## NaOH·H2O in Pbca
r2SCAN+rVV10 results
isochoric heat capacity CV at T = 50 K: 14.4 J/(mol K)
isochoric heat capacity CV at T = 100 K: 37.8 J/(mol K)
isochoric heat capacity CV at T = 200 K: 64.2 J/(mol K)
isochoric heat capacity CV at T = 298 K: 79.2 J/(mol K)
isochoric heat capacity CV at T = 600 K: 105.0 J/(mol K)
isochoric heat capacity CV at T = 1000 K: 121.2 J/(mol K)
expt.: heat capacity 21.55 cal/(mol K) for NaOH(H2O) (298.15 K)

## BLaO5Si stillwellite in No. 144
DFT-r2SCAN results
isochoric heat capacity CV at T = 50 K: 17.6 J/(mol K)
isochoric heat capacity CV at T = 100 K: 48.0 J/(mol K)
isochoric heat capacity CV at T = 200 K: 92.8 J/(mol K)
isochoric heat capacity CV at T = 298 K: 123.2 J/(mol K)
isochoric heat capacity CV at T = 600 K: 170.4 J/(mol K)
isochoric heat capacity CV at T = 1000 K: 187.2 J/(mol K)

## CoO7P2Sr in No. 14
r2SCAN+U results
isochoric heat capacity CV at T = 50 K: 32 J/(mol K)
isochoric heat capacity CV at T = 100 K: 81 J/(mol K)
isochoric heat capacity CV at T = 200 K: 144 J/(mol K)
isochoric heat capacity CV at T = 298 K: 183 J/(mol K)
isochoric heat capacity CV at T = 600 K: 238 J/(mol K)
isochoric heat capacity CV at T = 1000 K: 260 J/(mol K)

## C15 Zn2Zr in No. 227
DFT-r2SCAN results
isochoric heat capacity CV at T = 50 K: 21.3 J/(mol K)
isochoric heat capacity CV at T = 100 K: 51.3 J/(mol K)
isochoric heat capacity CV at T = 200 K: 67.5 J/(mol K)
isochoric heat capacity CV at T = 298 K: 71.4 J/(mol K)
isochoric heat capacity CV at T = 600 K: 74.1 J/(mol K)
isochoric heat capacity CV at T = 1000 K: 74.4 J/(mol K)

## BaS2Sn in No. 14
r2SCAN+rVV10 results
isochoric heat capacity CV at T = 50 K: 38.4 J/(mol K)
isochoric heat capacity CV at T = 100 K: 67.6 J/(mol K)
isochoric heat capacity CV at T = 200 K: 88.8 J/(mol K)
isochoric heat capacity CV at T = 298 K: 94.4 J/(mol K)
isochoric heat capacity CV at T = 600 K: 98.4 J/(mol K)
isochoric heat capacity CV at T = 1000 K: 99.2 J/(mol K)

## Ba2Cu3ErO6 in No. 123
DFT-r2SCAN results
isochoric heat capacity CV at T = 50 K: 65 J/(mol K)
isochoric heat capacity CV at T = 100 K: 140 J/(mol K)
isochoric heat capacity CV at T = 200 K: 220 J/(mol K)
isochoric heat capacity CV at T = 298 K: 254 J/(mol K)
isochoric heat capacity CV at T = 600 K: 286 J/(mol K)
isochoric heat capacity CV at T = 1000 K: 294 J/(mol K)

## Fe3Se4V in No. 81
DFT-r2SCAN results
isochoric heat capacity CV at T = 50 K: 57.6 J/(mol K)
isochoric heat capacity CV at T = 100 K: 117.6 J/(mol K)
isochoric heat capacity CV at T = 200 K: 169.6 J/(mol K)
isochoric heat capacity CV at T = 298 K: 184.8 J/(mol K)
isochoric heat capacity CV at T = 600 K: 196.0 J/(mol K)
isochoric heat capacity CV at T = 1000 K: 198.4 J/(mol K)

## Mg2ScMoO6 in P1
r2SCAN+U results
isochoric heat capacity CV at T = 50 K: 13 J/(mol K)
isochoric heat capacity CV at T = 100 K: 59 J/(mol K)
isochoric heat capacity CV at T = 200 K: 143 J/(mol K)
isochoric heat capacity CV at T = 298 K: 187 J/(mol K)
isochoric heat capacity CV at T = 600 K: 230 J/(mol K)
isochoric heat capacity CV at T = 1000 K: 242 J/(mol K)

## cupric oxide (CuO) in No. 87
DFT-r2SCAN results
isochoric heat capacity CV at T = 50 K: 6.4 J/(mol K)
isochoric heat capacity CV at T = 100 K: 17.2 J/(mol K)
isochoric heat capacity CV at T = 200 K: 32.4 J/(mol K)
isochoric heat capacity CV at T = 298 K: 40.0 J/(mol K)
isochoric heat capacity CV at T = 600 K: 47.0 J/(mol K)
isochoric heat capacity CV at T = 1000 K: 48.8 J/(mol K)
expt.: CuO (C2/c): heat capacity 44.3 J/(mol K) (298.15 K)

## NiSnO3 in R-3
r2SCAN+U results
isochoric heat capacity CV at T = 50 K: 10.5 J/(mol K)
isochoric heat capacity CV at T = 100 K: 35.0 J/(mol K)
isochoric heat capacity CV at T = 200 K: 74.0 J/(mol K)
isochoric heat capacity CV at T = 298 K: 95.0 J/(mol K)
isochoric heat capacity CV at T = 600 K: 116.0 J/(mol K)
isochoric heat capacity CV at T = 1000 K: 121.5 J/(mol K)

## H4MnN2O4S in No. 56
DFT-r2SCAN results
isochoric heat capacity CV at T = 50 K: 31 J/(mol K)
isochoric heat capacity CV at T = 100 K: 72 J/(mol K)
isochoric heat capacity CV at T = 200 K: 120 J/(mol K)
isochoric heat capacity CV at T = 298 K: 152 J/(mol K)
isochoric heat capacity CV at T = 600 K: 211 J/(mol K)
isochoric heat capacity CV at T = 1000 K: 247 J/(mol K)

## Ca6O8Pd in No. 225
DFT-r2SCAN results
isochoric heat capacity CV at T = 50 K: 26 J/(mol K)
isochoric heat capacity CV at T = 100 K: 110 J/(mol K)
isochoric heat capacity CV at T = 200 K: 244 J/(mol K)
isochoric heat capacity CV at T = 298 K: 304 J/(mol K)
isochoric heat capacity CV at T = 600 K: 354 J/(mol K)
isochoric heat capacity CV at T = 1000 K: 368 J/(mol K)

## LaAg3P2S8 in C2/c
DFT-r2SCAN results
isochoric heat capacity CV at T = 50 K: 113 J/(mol K)
isochoric heat capacity CV at T = 100 K: 196 J/(mol K)
isochoric heat capacity CV at T = 200 K: 276 J/(mol K)
isochoric heat capacity CV at T = 298 K: 309 J/(mol K)
isochoric heat capacity CV at T = 600 K: 337 J/(mol K)
isochoric heat capacity CV at T = 1000 K: 344 J/(mol K)

## DyFeO3 orthoferrite
r2SCAN+U results
isochoric heat capacity CV at T = 50 K: 15.0 J/(mol K)
isochoric heat capacity CV at T = 100 K: 40.0 J/(mol K)
isochoric heat capacity CV at T = 200 K: 79.5 J/(mol K)
isochoric heat capacity CV at T = 298 K: 99.0 J/(mol K)
isochoric heat capacity CV at T = 600 K: 117.0 J/(mol K)
isochoric heat capacity CV at T = 1000 K: 122.0 J/(mol K)

## cadmium sulphate (CdSO4) in No. 63
DFT-r2SCAN results
isochoric heat capacity CV at T = 50 K: 25.8 J/(mol K)
isochoric heat capacity CV at T = 100 K: 52.2 J/(mol K)
isochoric heat capacity CV at T = 200 K: 81.0 J/(mol K)
isochoric heat capacity CV at T = 298 K: 100.2 J/(mol K)
isochoric heat capacity CV at T = 600 K: 129.0 J/(mol K)
isochoric heat capacity CV at T = 1000 K: 141.0 J/(mol K)
expt.: CdSO4 (Pmn21): heat capacity 99.6 J/(mol K) (298.15 K, calorimetry)

## FeGe2LiO6 in No. 15
r2SCAN+U results
isochoric heat capacity CV at T = 50 K: 20 J/(mol K)
isochoric heat capacity CV at T = 100 K: 68 J/(mol K)
isochoric heat capacity CV at T = 200 K: 141 J/(mol K)
isochoric heat capacity CV at T = 298 K: 181 J/(mol K)
isochoric heat capacity CV at T = 600 K: 227 J/(mol K)
isochoric heat capacity CV at T = 1000 K: 241 J/(mol K)